Computed values

Within HSE, type III KGdP₄O₁₂ is found to have a calculated Eg of 7.39 eV.

Within r²SCAN, Y₇Co₂Se₂ (yttrium cobalt selenide) in Imm2 is found to have a calculated Eg of 0.00 eV.

Within GGA-PBEsol, CsMgF₃ (cesium magnesium fluoride) in Pm3̄m (starting from the I4/mcm structure) is found to have a calculated Eg of 6.88 eV.

Nb₃TeI₃Cl₄ in P3m1 was studied in DD-r²SCANH with spin-orbit coupling, where its calculated Eg equals 1.59 eV.

CaAl2Si3O10·3H2O in Cc was studied in HSE, where its calculated Eg equals 6.93 eV.

Within r²SCAN, the La-Sc-Cu compound LaScCu₁₀ in Pmmm is found to have a calculated Eg of 0.00 eV.

Within r²SCAN, Sr₂MoO₅ (strontium molybdenum oxide) in P4mm is found to have a calculated Eg of 3.07 eV.

CsNpGeI₆ in C2 was studied in HSE, where its calculated Eg equals 3.20 eV.

CaCrO(AsO₄) in C2/c was studied in HSE, where its calculated Eg equals 3.43 eV.

Within HSE, La₇PBr₁₂ in R3̄ is found to have a calculated Eg of 0.17 eV.

Within DSH, AsS₂ in C2/m (+2% uniaxial deformation along [010]) is found to have a calculated Eg of 1.53 eV.

the Zn-Sn-Bi compound ZnSn₂Bi in R3m was studied in r²SCAN+rVV10, where its calculated Eg equals 0.00 eV.

MgPt9In2 in P4/mmm was studied in r²SCAN, where its calculated Eg equals 0.00 eV.

the Sc-Mn-Os-Sn compound Sc₂MnOs₂Sn in P3̄m1 was studied in LDA, where its calculated Eg equals 0.00 eV.

Within r²SCAN+rVV10, CsAuSiSe3 in C2/m is found to have a calculated Eg of 1.81 eV.

Mg2CdZnSe4 in I-42m was studied in HSE, where its calculated Eg equals 2.72 eV.

Within HSE, BaHfTe₃ (barium hafnium telluride) in Pnma is found to have a calculated Eg of 0.87 eV.

beta-TeO₃ was studied in HSE, where its calculated Eg equals 3.02 eV. In the lab, it shows a band gap of 3.25 eV (VF3-type rhombohedral (phase I, beta-TeO3), powder).

BaSrZr₂O₆ (barium strontium zirconium oxide) in Amm2 (biaxial ε∥ = +1%, (100) plane) was studied in GGA-PBEsol, where its calculated Eg equals 3.25 eV.

CuGa₃As₂Se₂ in P4̄m2 was studied in DD-r²SCANH with spin-orbit coupling, where its calculated Eg equals 0.75 eV.

Within HISS, ScPt₅As (scandium platinum arsenide) in P4/mmm is found to have a calculated Eg of 0.00 eV.

Dy₂HgO₄ (dysprosium mercury oxide) in C2/m was studied in r²SCAN (remark: 4f levels left out), where its calculated Eg equals 2.73 eV.

Within HSE, CsZnGaAs2 in C2/m is found to have a calculated Eg of 0.96 eV.

MgC₂ (magnesium carbide) in P4₂/mnm (biaxial ε∥ = -0.8%, (001) plane) was studied in DD-RSH-CAM, where its calculated Eg equals 4.74 eV.